r2SCAN predicts that NdMg2 in Fd-3m has a shear modulus G of 21.0 GPa, a tensile modulus of 53.7 GPa, a Poisson's ratio ν of 0.28, a D_calc of 3.92 g/cm³, a bulk modulus of elasticity of 40.5 GPa and a universal anisotropic index of 0.58.

r2SCAN gives NiFeS4 in P21/c a DOS effective mass md* of the conduction band of 1.5 m0, an electron effective density of states (Nc) at 300 K of 4.5e+19 cm⁻³, an energy offset of the next same-spin conduction band of 0.11 eV, an effective hole mass of 1.4 m0, a valence-band density-of-states effective mass of 1.9 m0 and an effective density of states at the valence band edge at 300 K of 6.8e+19 cm⁻³.

r²SCAN, harmonic predicts that CaBe2Se3 in Cc has a softest optical mode frequency at the Γ point (r2SCAN, negative for an unstable mode) of 52 1/cm, a highest Γ-point phonon frequency without LO-TO splitting (r2SCAN) of 545 1/cm, a lowest phonon frequency at cell-doubling wave vectors from r2SCAN (negative values denote imaginary modes) of -7 1/cm and a highest lattice vibrational frequency from the r2SCAN meta-GGA of 564 1/cm.

r2SCAN gives ScNi2Ge2Si in I4/mmm a σ_abs/V for a small spherical nanoparticle in water at λ = 400–700 nm of 14 μm²/μm³ and a σ_abs/V for a small spherical nanoparticle in water at λ = 700–1350 nm of 6.6 μm²/μm³.

r2SCAN predicts that Hf2MnAl3 in P63/mmc has an average net Bader charge per Hf atom of 1.00 e, an average net Bader charge per Mn atom of -1.08 e and an average net Bader charge per Al atom of -0.31 e.

r²SCAN+rVV10 predicts that Tl2CdBr3F in Immm has an energy above the hull (EAH) of 50 meV/atom, a cohesive energy Ec of 2.90 eV atom⁻¹, a D_calc of 6.44 g/cm³ and an E_form (SOC) of -1.219 eV atom⁻¹.

r²SCAN+rVV10 predicts that C12H8N4O9 in P-1 has an E_f of -0.3 eV atom⁻¹.

r2SCAN predicts that CsLa3F10 in Fm-3m has a B0 of 76 GPa.

r²SCAN+rVV10 predicts that a random substitutional alloy of W0.744Te0.256S2 in R3m has an alloy mixing energy E_mix of 124.1 meV/atom, a mixing enthalpy interaction parameter of 1.953 eV per shared site, a D_calc of 6.46 g/cm³ and a V/V_Vegard − 1 of 2.3 %.

r2SCAN gives Ba4InGa3 in Pmm2 an average net Bader charge per Ba atom of 1.10 e, an average net Bader charge per In atom of -1.09 e and an average net Bader charge per Ga atom of -1.10 e.

HSE06 gives Sr2TlIO6 in R3 a me* of 0.92 m0.

r²SCAN+rVV10 predicts that C16H15ClN2OS in P-1 has an energy above the hull (EAH) of 205 meV/atom, a cohesive energy Ec of 4.97 eV atom⁻¹ and a D_calc of 1.41 g/cm³.

r²SCAN+rVV10 gives the NbAs2 (001) (C2/m)/ZnO (10-10) (P63mc) interface a shortest distance across the interface of 2.04 angstrom and an interface dipole of -0.484 eV.

Experiment gives PbTiO3 (P4mm) a volume of 12.63 Å³/atom (diffraction). r2SCAN predicts that PbTiO3 in P63mc has a cell volume per atom of 16 Å³ per atom.

r²SCAN+rVV10 gives RbAgZn2Cl6 in C2/c a zz component of the Rb electric-field-gradient tensor in its principal axis system of 2.08 ×10²¹ V/m², a quadrupole asymmetry parameter for rubidium of 0.67, an absolute value of eQV_zz/h at the rubidium nucleus of 6.72 MHz, a highest-frequency Rb NQR line of 3.60 MHz, a zz component of the Ag electric-field-gradient tensor in its principal axis system of -13.5 ×10²¹ V/m² and a quadrupole asymmetry parameter for silver of 0.15.

r2SCAN predicts that CaSiF6 in R-3 has a shear modulus G of 20 GPa and a tensile modulus of 38 GPa.

r²SCAN+rVV10 gives SrSbSe2F in Pca21 a D_calc of 5.15 g/cm³, an energy relative to competing phases of -15 meV/atom and a cohesive energy Ec of 4.13 eV atom⁻¹.

r²SCAN+rVV10 gives a-Te-In-Sb-Se (17 at.% In, 12 at.% Sb and 8 at.% Se, balance Te) (remark: a learned potential made the glass; this method failed its lab check; its conductivities tend to be low) a thermal conductivity at 300 K from Allen-Feldman theory of 0.145 W/mK and a thermal diffusivity (300 K) of 0.125 mm²/s.

r2SCAN predicts that MgSc14Hf in P4/mmm has a unit-cell edge length a of 6.521 angstrom and a cell length c of 9.290 angstrom.

G0W0 from r²SCAN gives BiGaSe2 in R-3m a G0W0 electron lifetime at 2 eV of 11.7 fs, a mean free path for inelastic scattering of 2 eV electrons at the G0W0 level of 7.8 nm, a mean free path for inelastic scattering of 5 eV electrons at the G0W0 level of 2.8 nm, a G0W0 hole lifetime at 2 eV of 10.8 fs and an inelastic scattering length of holes at 2 eV in the G0W0 approximation of 7.7 nm.

r2SCAN gives SrPd2SbAs in P4/nmm (remark: metallic, and in good metals electrons carry most of the heat) a vl of 3.98 km/s, a vt of 1.75 km/s, a mean sound velocity vm of 1.98 km/s, a Debye temperature θD of 211 K and a theoretical minimum κL of 0.53 W/mK.

r2SCAN predicts that CuMg2Se3 in P63/mcm has a calculated electronic band gap of 0.0 eV.

r²SCAN+SOC predicts that Sc8Pt4Cu2ZnCd in P2/m (-2.4% biaxial strain in the (001) plane, other dimensions held) has a DOS near EF (about ±0.4 eV) of 0.546 states/eV per atom.

r²SCAN+rVV10 gives PbGe3Se4 in Pm an energy above the hull (EAH) of 45 meV/atom, a cohesive energy Ec of 3.57 eV atom⁻¹, a D_calc of 6.21 g/cm³ and an E_form (SOC) of -0.281 eV atom⁻¹.

r2SCAN gives Sr6PtAg2N in P21/c a DOS at EF with SOC of 0.64 per eV per atom.

r2SCAN predicts that ZrV2Ga2 in I4/mmm has a Zr 4d PDOS at EF (states/eV/Zr atom) of 0.60, a V 3d PDOS at EF (states/eV/V atom) of 0.69, a Ga 4s PDOS at EF (states/eV/Ga atom) of 0.006 and a Ga 4p PDOS at EF (states/eV/Ga atom) of 0.14.

r2SCAN predicts that AgPO3 in P21/c has a DOS effective mass md* of the conduction band of 0.56 m0, an electron effective density of states (Nc) at 300 K of 1.1e+19 cm⁻³, an energy separation between the two lowest conduction bands of 1.13 eV, an effective hole mass of 4.0 m0, a valence-band density-of-states effective mass of 7.3 m0 and an effective density of states at the valence band edge at 300 K of 4.9e+20 cm⁻³.

PBEsol gives ordered Cs0.5Li0.5CuBr2 in I222 a cell volume per atom of 31 Å³ per atom.

r²SCAN+rVV10 and r²SCAN predicts that Ba2AuAs in Fm-3m has a Fröhlich polaron constant α of conduction electrons of 0.373, a polaron binding energy E_pol (electron) of 6.9 meV, a polaronic electron mass of 0.17 m0 and an effective LO phonon energy ħω_LO of 18 meV.

r2SCAN predicts that a dilute Cu dopant in TaWMo in I4mm has an enthalpy of dissolution per Cu atom of 1.82 eV, a solution energy of Cu referenced to its chemical potential at saturation of 1.82 eV, a Cu impurity relaxation volume Ω_rel of -2.0 Å3 and a heat of solution at saturation minus that from the element of 0.00 eV.

PBEsol gives RbYO2 in P63/mmc a static dielectric constant κ of 14.

r²SCAN+rVV10 predicts that the (120) facet of CdIn4Sb4S in I-4 has a surface IP of 4.9 eV.